First-principles data

Formula  Symmetry  System  Method  Theoretical band gap [eV]  experiment
In₃GaAs₄ (11-20) surface  No. 156  t_film = 4.2 Å  HISS+SOC  2.6  bulk In3GaAs4 (alloy, F-43m): band gap = 0.57 eV (13 K, photoluminescence)
CaPdNpO6  P-31c  -  HSE  3.1  -
Mg2ZnO3  I4/mmm  +1.6% uniaxial strain along [001], other dimensions held  HSE  4.1  -
Rh₈Al (110) surface  No. 139  t_film = 5.7 Å  GGA-PBEsol  0.0  -